r²SCAN predicts that CaPt3Si2 (P6/mmm) has a mean atomic volume of 17.0 A^3/atom.

PET-OMat-S (machine-learned potential) predicts that rhenium iron germanide (ReFe6Ge6) (P6/mmm) has a mean atomic volume of 13.4 A^3/atom.

r²SCAN gives yttrium rhodium germanide (Y3Rh4Ge4) (Immm) a mean atomic volume of 17.9 A^3/atom.

In the lab, UB4 (P4/mbm) shows a volume of 9.96 Å³/atom (diffraction). r²SCAN gives UB4 (P4/mbm) a mean atomic volume of 10.1 A^3/atom.

r²SCAN predicts that Li3Cd2RhO6 (C2/m) has a mean atomic volume of 10.8 A^3/atom.

PBEsol predicts that AuAgMg4Ba2Si2 (Amm2) has a mean atomic volume of 24.2 A^3/atom.

rVV10 predicts that mixed-valence perovskite AuCsBr3 has a mean atomic volume of 34.4 A^3/atom.

r²SCAN gives Sc4Pd2AuIn (R-3m) a mean atomic volume of 19.4 A^3/atom.

r2SCAN+rVV10 gives LuSeBr (Pmmn) a mean atomic volume of 29.0 A^3/atom.

Measurements on unstrained GaAs (F-43m) find a volume of 22.59 Å³/atom (diffraction). TPSSh gives wurtzite GaAs (P63mc) (+1.5% biaxial strain in the (11-20) plane) a mean atomic volume of 23.5 A^3/atom.

r²SCAN predicts that Cr2HoGe2C (P4/mmm) has a mean atomic volume of 14.6 A^3/atom.

r²SCAN predicts that In3AlSbTe3 (Immm) has a mean atomic volume of 28.4 A^3/atom.